Calculated properties

- CePuBr4 in P2/m: r2SCAN+rVV10 energy above hull 78 meV/atom, cohesive energy 4.17 eV/atom, states at Fermi level 0.33 per eV per atom, unenhanced Sommerfeld coefficient 4.68 mJ/(mol K²), density 6.08 g/cm³
- cubic BFe₂Rh₆ in Fm-3m: r²SCAN energy above hull 30 meV/atom, cohesive energy 5.53 eV/atom, states at Fermi level 0.61 per eV per atom, unenhanced Sommerfeld coefficient 12.87 mJ/(mol K²), density 10.42 g/cm³
- tetragonal AgBr₆CuPd in P4₂nm: r2SCAN+rVV10 energy above hull 34 meV/atom, cohesive energy 2.66 eV/atom, states at Fermi level 0.38 per eV per atom, unenhanced Sommerfeld coefficient 8.10 mJ/(mol K²), density 5.59 g/cm³
- tetragonal Br₆CuMnRb₂ in I4/mmm: r2SCAN+U+rVV10 energy above hull 19 meV/atom, states at Fermi level 0.05 per eV per atom, unenhanced Sommerfeld coefficient 1.1 mJ/(mol K²), density 4.45 g/cm³
- orthorhombic BaCa₆Sr₅ in Immm: r²SCAN energy above hull 33 meV/atom, cohesive energy 1.93 eV/atom, states at Fermi level 1.14 per eV per atom, unenhanced Sommerfeld coefficient 32.4 mJ/(mol K²), density 2.24 g/cm³
- monoclinic AlFeNi₃ in C2/m: r²SCAN energy above hull 112 meV/atom, cohesive energy 4.68 eV/atom, states at Fermi level 0.78 per eV per atom, unenhanced Sommerfeld coefficient 9.15 mJ/(mol K²), density 7.63 g/cm³
- hexagonal Hf₃Pt₃Zn₂ in P6₃/mcm: r²SCAN energy above hull 62 meV/atom, cohesive energy 5.81 eV/atom, states at Fermi level 0.59 per eV per atom, unenhanced Sommerfeld coefficient 11.20 mJ/(mol K²), density 14.85 g/cm³, formation energy with spin-orbit coupling -0.921 eV/atom
- tetragonal Nb₅PtTa₂ in I4/mmm: r²SCAN energy above hull 34 meV/atom, cohesive energy 6.94 eV/atom, states at Fermi level 0.69 per eV per atom, unenhanced Sommerfeld coefficient 13.04 mJ/(mol K²), density 12.09 g/cm³, formation energy with spin-orbit coupling -0.226 eV/atom
- La3CoSi2 in Pnma: r²SCAN energy above hull 29 meV/atom, cohesive energy 4.90 eV/atom, states at Fermi level 0.37 per eV per atom, unenhanced Sommerfeld coefficient 5.16 mJ/(mol K²), density 5.78 g/cm³
- Ni2Se3 in R-3c: r²SCAN energy above hull 53 meV/atom, cohesive energy 3.68 eV/atom, states at Fermi level 0.49 per eV per atom, unenhanced Sommerfeld coefficient 5.80 mJ/(mol K²), density 6.78 g/cm³
- orthorhombic Pt₂Sc in Pnma: r²SCAN energy above hull 35 meV/atom, cohesive energy 6.31 eV/atom, states at Fermi level 0.34 per eV per atom, unenhanced Sommerfeld coefficient 2.40 mJ/(mol K²), density 14.68 g/cm³, formation energy with spin-orbit coupling -1.144 eV/atom
- orthorhombic LaNi₃Pt₂ in Cmmm: r²SCAN energy above hull 0.0 meV/atom, cohesive energy 5.48 eV/atom, states at Fermi level 0.64 per eV per atom, unenhanced Sommerfeld coefficient 9.06 mJ/(mol K²), density 12.31 g/cm³, formation energy with spin-orbit coupling -0.598 eV/atom
- WRhB in Cmcm: r²SCAN energy above hull 90 meV/atom, cohesive energy 6.80 eV/atom, states at Fermi level 0.56 per eV per atom, unenhanced Sommerfeld coefficient 3.96 mJ/(mol K²), density 14.23 g/cm³, formation energy with spin-orbit coupling -0.250 eV/atom
- double perovskite CuIrLa₂O₆ in P-1: r2SCAN+U energy above hull 22 meV/atom, states at Fermi level 0.06 per eV per atom, unenhanced Sommerfeld coefficient 1.5 mJ/(mol K²), density 8.25 g/cm³, formation energy with spin-orbit coupling -2.393 eV/atom
- tetragonal As₂CaNi₂ in I4/mmm: r²SCAN energy above hull 0.0 meV/atom, cohesive energy 4.15 eV/atom, states at Fermi level 0.46 per eV per atom, unenhanced Sommerfeld coefficient 5.45 mJ/(mol K²), density 6.25 g/cm³ [lab value: Sommerfeld coefficient = 9.3 mJ/(mol K²) (from 2 to 10 K, from the heat capacity, on a single crystal)]
- tetragonal Mn₃Si₄ in I4/mmm: r²SCAN energy above hull 92 meV/atom, cohesive energy 4.24 eV/atom, states at Fermi level 0.40 per eV per atom, unenhanced Sommerfeld coefficient 6.65 mJ/(mol K²), density 6.06 g/cm³
- CaRh12B6 in R-3m: r²SCAN energy above hull 40 meV/atom, cohesive energy 5.88 eV/atom, states at Fermi level 0.77 per eV per atom, unenhanced Sommerfeld coefficient 34.4 mJ/(mol K²), density 9.35 g/cm³
- triclinic Ba₄GaSn in P-1: r²SCAN energy above hull 54 meV/atom, cohesive energy 2.87 eV/atom, states at Fermi level 0.34 per eV per atom, unenhanced Sommerfeld coefficient 4.86 mJ/(mol K²), density 4.51 g/cm³, formation energy with spin-orbit coupling -0.499 eV/atom
- monoclinic FeNbRbTe₃ in P2₁/m: r2SCAN+rVV10 energy above hull 26 meV/atom, cohesive energy 3.96 eV/atom, states at Fermi level 0.06 per eV per atom, unenhanced Sommerfeld coefficient 0.78 mJ/(mol K²), density 5.89 g/cm³, formation energy with spin-orbit coupling -0.615 eV/atom
- tetragonal Al₂AuIr₂NiTi₂ in P-4m2: r²SCAN energy above hull 89 meV/atom, cohesive energy 5.61 eV/atom, states at Fermi level 0.31 per eV per atom, unenhanced Sommerfeld coefficient 5.84 mJ/(mol K²), density 11.41 g/cm³, formation energy with spin-orbit coupling -0.756 eV/atom
- BaNi2Rh in Pmmn: r²SCAN energy above hull 58 meV/atom, cohesive energy 4.25 eV/atom, states at Fermi level 0.65 per eV per atom, unenhanced Sommerfeld coefficient 6.08 mJ/(mol K²), density 7.17 g/cm³
- orthorhombic CuS₅Sc₇ in Cmcm: r²SCAN energy above hull 5 meV/atom, cohesive energy 5.28 eV/atom, states at Fermi level 0.56 per eV per atom, unenhanced Sommerfeld coefficient 17.3 mJ/(mol K²), density 3.73 g/cm³
- Zr2Co2Si in C2/c: r²SCAN energy above hull 105 meV/atom, cohesive energy 5.61 eV/atom, states at Fermi level 0.91 per eV per atom, unenhanced Sommerfeld coefficient 10.70 mJ/(mol K²), density 7.17 g/cm³
- cubic GaGeIrRu in F-43m: r²SCAN energy above hull 82 meV/atom, cohesive energy 5.34 eV/atom, states at Fermi level 0.12 per eV per atom, unenhanced Sommerfeld coefficient 1.12 mJ/(mol K²), density 13.14 g/cm³, formation energy with spin-orbit coupling -0.287 eV/atom
- Sc2ZrO in Cmmm: r²SCAN energy above hull 40 meV/atom, cohesive energy 5.72 eV/atom, states at Fermi level 0.89 per eV per atom, unenhanced Sommerfeld coefficient 8.40 mJ/(mol K²), density 4.65 g/cm³
- rhombohedral Al₂La₄Mg in R-3m: r²SCAN energy above hull 72 meV/atom, cohesive energy 3.75 eV/atom, states at Fermi level 0.97 per eV per atom, unenhanced Sommerfeld coefficient 16.03 mJ/(mol K²), density 4.85 g/cm³
- tetragonal Ir₂Si₂Sr in P4/nmm: r²SCAN energy above hull 81 meV/atom, cohesive energy 5.96 eV/atom, states at Fermi level 0.40 per eV per atom, unenhanced Sommerfeld coefficient 4.75 mJ/(mol K²), density 9.96 g/cm³, formation energy with spin-orbit coupling -0.870 eV/atom
- orthorhombic As₂Ba₃NSr in Immm: r2SCAN+rVV10 energy above hull 70 meV/atom, cohesive energy 3.93 eV/atom, states at Fermi level 0.54 per eV per atom, unenhanced Sommerfeld coefficient 8.89 mJ/(mol K²), density 5.06 g/cm³
- tetragonal B₂FeNb₂Ru₅ in P4/mbm: r²SCAN energy above hull 0.0 meV/atom, cohesive energy 6.59 eV/atom, states at Fermi level 0.43 per eV per atom, unenhanced Sommerfeld coefficient 10.1 mJ/(mol K²), density 10.05 g/cm³
- monoclinic Ca₃Cu₂Ni₄ in C2/m: r²SCAN energy above hull 14 meV/atom, cohesive energy 3.73 eV/atom, states at Fermi level 0.50 per eV per atom, unenhanced Sommerfeld coefficient 10.62 mJ/(mol K²), density 5.07 g/cm³
- cubic MnSe₈Ti₄ in F-43m: r²SCAN energy above hull 31 meV/atom, cohesive energy 4.50 eV/atom, states at Fermi level 0.48 per eV per atom, unenhanced Sommerfeld coefficient 14.8 mJ/(mol K²), density 4.93 g/cm³
- 6H-perovskite Ba₃InIr₂O₉: r²SCAN energy above hull 0.0 meV/atom, cohesive energy 5.22 eV/atom, states at Fermi level 0.26 per eV per atom, unenhanced Sommerfeld coefficient 9.0 mJ/(mol K²), density 8.30 g/cm³, formation energy with spin-orbit coupling -2.008 eV/atom